Simulation summary

Compound; Space group; System; Method; Remark; Result; measured
IrSbP; P21/c; +1.5% biaxial strain in the (001) plane; DFT (r2SCAN); -; theoretical band gap 1.07 eV; -
tetragonal NbAuAl₂; P4/mmm; +1% biaxial strain in the (100) plane; hybrid DFT (HSE06); -; lowest optical phonon at the zone centre (negative if imaginary) 72.67 cm⁻¹; -
hexagonal PrCo(CN)₆; P6₃/mmc; -; DFT (r2SCAN); -; "field gradient Vzz (N) -5.47 ×10²¹ V/m²; field gradient's asymmetry (N) 0.01; quadrupole coupling size (N) 2.70 MHz; highest NQR line (N) 2.03 MHz"; -
cubic AuCu₄Pd; F4̄3m; -; hybrid DFT (HSE06); -; formation energy -0.07 eV/atom; -
orthorhombic BaVOF₄; Fdd2; -; r2SCAN+U; -; volume 14.3 Å³/atom; volume = 14.40 Å³/atom (diffraction)
monoclinic sulfuric anhydride; P2₁/c; +3% biaxial strain in the (010) plane, other dimensions held; rVV10; -; lowest optical phonon at the zone centre (negative if imaginary) 36.95 cm⁻¹; -
tetragonal Ba₂Pd₃CuGe₄; P4̄m2; -; DFT (r2SCAN); -; "electrons per atom (filled shells, Ba 5p) 6.0; band centre from the Fermi level (filled shells, Ba 5p) -13.18 eV; electrons per atom (filled shells, Pd 4d) 9.3; band centre from the Fermi level (filled shells, Pd 4d) -3.34 eV; electrons per atom (filled shells, Cu 3d) 9.7; band centre from the Fermi level (filled shells, Cu 3d) -3.07 eV"; -
indium zinc tin silicon oxide glass (Zn/(In+Zn+Sn+Si) = 0.27, Sn/(In+Zn+Sn+Si) = 0.23, Si/(In+Zn+Sn+Si) = 0.19); -; -; r2SCAN with HSE06's shift; a learned potential made the glass; refractive index at 633 nm 1.941; -